According to HSE06 + spin-orbit coupling, valence-band holes in Ca3O4Sr (Pm-3m) has a thermopower S with 1e+18 carriers/cm³ at 300 K of 652 μV K⁻¹, a thermopower S with 1e+19 carriers/cm³ at 300 K of 455 μV K⁻¹, a thermopower S with 1e+20 carriers/cm³ at 300 K of 268 μV K⁻¹ and a thermopower S with 1e+21 carriers/cm³ at 300 K of 132 μV K⁻¹.
According to r2SCAN, Al2Mg3P4 (P-42m) has a net spin moment of 0.00 μB per atom.
According to r2SCAN+rVV10, Ag2Al2SSe3 (C2) has a crystallographic density Dx of 4.82 g/cc, an energy above the lowest-energy combination of other phases of 2 meV per atom and a cohesive energy of the solid of 3.88 eV per atom.
At the r2SCAN+rVV10 with HSE06 band edges level, cubic AlAs(110)/double perovskite Ca3WO6(10-1) shows a valence band offset Ev(AlAs) − Ev(Ca3WO6) of 3.16 eV and a conduction band offset Ec(AlAs) − Ec(Ca3WO6) of 0.52 eV.
According to r2SCAN shifted to the HSE06 gap, cesium hexafluoroaurate(V) (R-3) has a n∞ of 1.67, an ε∞ of 2.78, a refractive index n (λ = 589 nm) of 1.70, an optical anisotropy Δn in the long-wavelength limit of 0.008, a Δn at 589 nm of 0.008 and an Abbe number Vd of 31.
According to r2SCAN, La2PdPtSi4 (Amm2) has an occupation n_5d per La atom of 2.3, a mean energy of the filled lanthanum 5d states measured from the Fermi level of -2.64 eV, an occupation n_4f per La atom of 0.2, a mean energy of the filled lanthanum 4f states measured from the Fermi level of -1.90 eV, an occupation n_4d per Pd atom of 9.2 and a mean energy of the filled palladium 4d states measured from the Fermi level of -4.27 eV.
According to HSE06, AsCa4N2PZn2 (Pm) has a formation enthalpy of -0.93 eV per atom.
According to r2SCAN, copper chromium diselenide (R3m) (at 300 K) has a cubic anharmonic force as a percentage of the harmonic force at classical thermal displacements of 21, a percentage share of four-phonon interactions in the scattering of heat-conducting phonons of 12 and a percent of lattice heat conduction due to interband phonon tunneling of 5.
According to r2SCAN, NiSiTa4 (P4/mcc) has a Drude plasma frequency of 2.42 eV, a r.m.s. Fermi speed of 2.23 ×10⁵ m/s, a figure of merit ρ0λ of 21.0 ×10⁻¹⁶ Ω m², a minimum plasma frequency of 2.02 eV, a largest principal value of ωp of 3.07 eV and a ρλ product along the best axis of 14.4 ×10⁻¹⁶ Ω m².
At the r2SCAN+rVV10 level, a tetragonal FeGa3(001)/tetragonal InGaAs2(100) [zincblende (110)] junction shows a work of separation of 1.47 J/m2, a minimum distance across the interface d_min of 2.27 Å and an interfacial dipole shift of -0.55 eV.
At the r2SCAN level, monoclinic barium bismuth oxide (C2/m) (+2% biaxial strain in the (001) plane, other dimensions held) (remark: without LO-TO splitting) shows a maximum zone-center phonon frequency (no LO-TO splitting) of 485 cm^-1. In experiments on unstrained BaBiO3 (monoclinic distorted perovskite, C2/m), the highest zone-centre phonon is 570 cm⁻¹ (Raman scattering).
At the OFR2 level, AgCuIr3Ru5 (P3m1) (remark: doubtful: it includes the strain energy of another functional's geometry) shows a formation enthalpy of 0.16 eV per atom.